First-principles data

ZrNbC$_2$ (No. 166) by r2SCAN meta-GGA -> superconducting gap parameter Δ 1.0 meV, relative spread of the superconducting gap 32 %, London length λ$_L$ 44 nm, coherence length ξ 88 nm, electronic heat capacity coefficient renormalised by electron-phonon coupling 4.7 mJ/(K² mol of formula units), N(E$_F$) for both spins 0.30 per eV per atom
Zr$_5$Fe$_2$Pt (No. 140) by r2SCAN meta-GGA -> density of states at the Fermi energy including spin-orbit interaction 1.01 per eV per atom, cohesive energy including spin-orbit coupling 5.57 eV per atom
Hf$_2$Ni$_2$Ir$_4$B (No. 139) by r2SCAN meta-GGA -> d(log moment)/d(log volume) 3.49, modulus of hydrostatic compression 260 GPa
W$_4$Si$_3$Ge$_5$ (No. 44) by GGA-PBEsol -> lowest zone-center optical phonon frequency (negative if imaginary) 122.3 cm-1
Sr$_2$CaO$_3$ (No. 164) by r2SCAN meta-GGA -> orientationally averaged static dielectric constant ε(0) 16.2, mean polar phonon frequency 62 meV, mean phonon energy 30 meV
LiAl$_7$As$_6$Se$_2$ (No. 26), Ge$_{As}$ by r²SCAN+rVV10, against HSE06's band edges -> depth of the impurity acceptor level above the top of the valence band 0.40 eV, trap depth of the deepest defect level, relative to the nearest band edge 0.40 eV
KHF$_2$ (No. 166) by SevenNet-0 (machine-learned potential) -> heat of formation -2.29 eV per atom; vs lab value: KHF2 (I4/mcm): formation enthalpy -928.4 kJ/mol (298 K)
BaSrPdCu (No. 160) by r²SCAN+rVV10 -> imaginary dielectric function ε$_2$ (interband only) at 3 eV 6.3, imaginary dielectric function ε$_2$ (interband only) at 5 eV 2.7
FrNH2 (P21/m) by r2SCAN meta-GGA -> per-atom electron population of the occupied N(2p) states 4.5, band center ε_2p − E$_{VBM}$ of occupied N states -2.46 eV, per-atom electron population of the occupied H(1s) states 0.4, band center ε_1s − E$_{VBM}$ of occupied H states -5.71 eV
2H-Ge, +3% shear deformation between [0001] and [11-20] by HSE06 hybrid DFT -> calculated band gap 0.27 eV
W$_2$Mo$_3$S$_6$Se$_4$ (No. 8), two-dimensional crystal, thickness of 2 layers by r²SCAN+D3(BJ) -> cleaving energy 0.47 J/m²
CuTiTe$_2$ (No. 11) by r2SCAN meta-GGA -> single-crystal elastic constant C46 -1.9 GPa
ZnGa$_3$ON$_3$ (No. 1) by r2SCAN meta-GGA -> calculated band gap 0.57 eV
Y2InGaN4 (Amm2) by HSE12s+SOC -> atomic volume 15.5 Å³/atom
LaCu$_2$ (No. 191) by vdW-DF3-opt2 -> atomic volume 20.4 Å³/atom; vs lab value: volume 20.76 Å³/atom (diffraction)
CuAuGa$_2$O$_4$ (No. 187) by HSE06 hybrid DFT -> calculated band gap 1.49 eV
Zr$_6$ZnAs$_2$ (No. 189) by r2SCAN meta-GGA -> imaginary dielectric function ε$_2$ (interband only) at 3 eV 14, imaginary dielectric function ε$_2$ (interband only) at 5 eV 10
PdPt$_4$InGe (No. 123) by r2SCAN meta-GGA -> λ at the reflectance dip 560 nm, dip reflectance 58 %
Y$_8$CP$_3$S$_4$ (No. 166) by r2SCAN meta-GGA -> per-atom electron population of the occupied Y(4d) states 2.0, per-atom electron population of the occupied C(2p) states 3.4, normalized first moment of the occupied C 2p projected density of states about E$_F$ -2.14 eV, per-atom electron population of the occupied P(3p) states 3.9, normalized first moment of the occupied P 3p projected density of states about E$_F$ -3.27 eV, per-atom electron population of the occupied S(3p) states 4.7
Ti$_2$I$_3$Cl$_3$ (No. 38) by r²SCAN+U+rVV10 -> calculated band gap 1.42 eV
2D heterostructure WSTe/WS$_2$ by r²SCAN+rVV10 with HSE06 band edges (remark: this method failed a lab check: barrier for holes) -> valence band offset (WS$_2$ relative to WSTe) -1.172 eV
Zn$_2$GeSiN$_4$ (No. 82), absolute temperature 300 K by r2SCAN meta-GGA -> cubic-to-harmonic force ratio in percent at classical thermal displacements 13, percentage of the inverse lifetime of heat-carrying phonons due to four-phonon collisions 4, percentage contribution of tunneling to thermal conductivity 0.00
La$_2$O$_2$(SO$_4$) (No. 15), N$_{O}$, 8f lattice site located at 0.09, 0.37, 0.79 by r²SCAN with HSE06 band edges -> transition level ε(+3/+2) measured from the VBM 1.11 eV, transition level ε(+3/+2) measured down from the CBM 5.68 eV, transition level ε(0/-1) measured from the VBM 1.88 eV, transition level ε(0/-1) measured down from the CBM 4.91 eV
K$_3$AsS$_4$ (No. 217), in the Rb$_3$AsS$_4$ lattice by HSE06 hybrid DFT -> calculated band gap 3.32 eV